Within PBEsol, Ga₂InP₃ in P3m1, No. 156 is found to have a calculated smallest direct gap of 0.936 eV.
In experiments on GaSe (P63/mmc) at ambient pressure, the smallest direct gap is 1.97 eV (powder, diffuse reflectance). Within HSE06@PBE, beta-GaSe in P63/mmc (at 1.5 GPa) is found to have a calculated smallest direct gap of 1.653 eV.
In the lab, unstrained AlAs (F-43m) shows a smallest direct gap of 3.1 eV. B3 aluminum arsenide (+1.5% uniaxial strain along [111]) was studied in HSE06, where its calculated smallest direct gap equals 2.728 eV.
Within PBEsol+D3(BJ), CdSb in Pbca (remark: doubtful: the gap is so narrow that the bands may be crossed or inverted) is found to have a calculated smallest direct gap of 0.293 eV.
BiAsSe₂Te in R3m, No. 160 was studied in PBE+D3(BJ), where its calculated smallest direct gap equals 0.418 eV.
Measurements on unstrained InGaO3 (β-Ga2O3 type, C2/m) find a band gap of 3.3 eV (approximate). Within HSE06@PBE, beta-InGaO₃ (+4.5% biaxial strain in the (010) plane, other dimensions held) is found to have a calculated smallest direct gap of 2.867 eV.
Measurements on unstrained MgSiO3 (enstatite, Pbca) find a band gap of 8.8 eV (300 K, normal-incidence specular reflectance). Within HSE06@PBE, akimotoite (magnesium metasilicate) in R3̄, No. 148 (+3% biaxial strain in the (0001) plane, other dimensions held) is found to have a calculated smallest direct gap of 7.196 eV.
In experiments on unstrained ScCuO2 (3-layer polytype, R-3m), the optical gap is 3.88 eV (powder, UV-vis absorption spectra). Within PBEsol, delafossite ScCuO₂ in R3̄m, No. 166 (+3% biaxial strain in the (10-10) plane) is found to have a calculated smallest direct gap of 2.162 eV.
As measured, CdTe (zincblende, F-43m) at ambient pressure has a band gap of 1.49 eV (298 K, direct). zinc-blende cadmium telluride (at 2 GPa) was studied in LDA, where its calculated smallest direct gap equals 0.756 eV.
In the lab, Ga0.5In0.5As (alloy, F-43m) shows a band gap of 0.72 eV (polycrystal, 300 K, direct, n = 5e16 to 2.5e18 cm-3, photoconductivity). Within r²SCAN, InGaAs₂ in R3m, No. 160 (on the lattice of InGaP2) is found to have a calculated smallest direct gap of 0.673 eV.
Experimentally, CsI (Pm-3m) has a band gap of 6.3 eV (B2 (CsCl-type)). Within B3LYP, B2 cesium iodide is found to have a calculated smallest direct gap of 5.180 eV.
T2-MgAl₂C₂ in P3̄m1, No. 164 was studied in HSE06@PBE, where its calculated smallest direct gap equals 3.866 eV.
Within HSE06@PBE, the (010) face of Ga₂AlSbAs₂ in Imm2, No. 44 (18.8 Å film) is found to have a calculated smallest direct gap of 1.111 eV.
When GaP0.2As0.8 (alloy, F-43m) is measured, the band gap is 1.67 eV (polycrystal, 1e+17 carriers per cm³, 300 K, direct, electroreflectance). Ga₅PAs₄ in R3m, No. 160 (+1% biaxial strain in the (0001) plane) was studied in HSE03, where its calculated smallest direct gap equals 1.236 eV.
lithium arsenide in P6/mmm, No. 191 was studied in GW (G₀W₀@PBE), where its calculated smallest direct gap equals 2.152 eV.
Within PBE0, LiBePS₄ in I4̄, No. 82 is found to have a calculated smallest direct gap of 4.851 eV.
Within PBEsol, antifluorite Li2S in Fm-3m is found to have a calculated smallest direct gap of 4.212 eV.
Within HSE06, rock-salt magnesium sulphide in Fm3̄m, No. 225 is found to have a calculated smallest direct gap of 4.937 eV.
Within GW (G₀W₀@PBEsol), KLiS in P4/nmm, No. 129 is found to have a calculated smallest direct gap of 4.838 eV.
LaYAl₂O₆ in I4̄2m, No. 121 was studied in HSE06@PBE, where its calculated smallest direct gap equals 5.462 eV.
As measured, unstrained CdS (hexagonal, P63mc) has a band gap of 2.42 eV. wurtzite cadmium sulphide (+0.5% biaxial strain in the (0001) plane) was studied in PBEsol, where its calculated smallest direct gap equals 1.091 eV.
InGaSe2 in R3m (on the lattice of InGaS2) was studied in HSE06@PBE, where its calculated smallest direct gap equals 1.554 eV.
Within GW (G₀W₀@PBE), SrAlSiH in P3m1, No. 156 is found to have a calculated smallest direct gap of 1.660 eV.
MgLi₂O₂ in P3̄m1, No. 164 was studied in HSE06, where its calculated smallest direct gap equals 6.971 eV.